compound  space group  case  functional  average volume per atom [Å³ per atom]  measured
triclinic LaTiSbO6  No. 2  -  r2SCAN  14  -
triclinic AgTiO3  No. 2  -  r2SCAN  12  -
tetragonal Ga2SiTe5  No. 122  -  r²SCAN+rVV10  31  -
tetragonal SrSnO3  I4/mcm  -  HSE06  13  SrSnO3 (Pnma): volume = 13.13 Å³/atom (diffraction)
cubic Hf6CoPt  No. 200  -  BEEF-vdW  19  -
orthorhombic CsK5Ru2O9  No. 62  -  r2SCAN  19  -
hexagonal TiBC  No. 194  -  PET-OMat-S (machine-learned potential)  8  -
delta-SnAu  -  -  HSE12  23  volume = 22.35 Å³/atom (diffraction)
monoclinic SiTeS  No. 14  -  r²SCAN+rVV10  29  -
monoclinic SRO  No. 12  -  r2SCAN  13  SrRuO3 (Pnma): volume = 12.08 Å³/atom (diffraction)
AgCuIn  P-6m2  at 9 GPa  PBEsol  16  -
tetragonal LaHgPO  No. 129  -  LDA  19  -